DFT results

Compound & Symmetry & Functional & Volume [Å³ per atom] & measured \\
\hline
Ag2Pd3Se6 & C2/m & r2SCAN meta-GGA & 21.2 & - \\
CrCo$_3$ & #187 & r2SCAN meta-GGA & 10.8 & - \\
ordered Hf$_{0.5}$Zr$_{0.5}$Pd & #26 & r2SCAN meta-GGA & 18.8 & - \\
LaNi$_2$Ge$_2$ & #139 & r2SCAN meta-GGA & 17.3 & - \\
Ba$_3$InSn$_8$ & #156 & r2SCAN meta-GGA & 31.9 & - \\
NbNi$_3$ & #166 & SevenNet-l3i5 (machine-learned potential) & 12.4 & NbNi3 (Pmmn): volume = 12.32 Å³/atom (diffraction) \\
GeNb5Se8 & C2/m & r2SCAN meta-GGA & 20.7 & - \\
V$_6$CO$_2$ & #162 & DFT (PBEsol) & 10.4 & - \\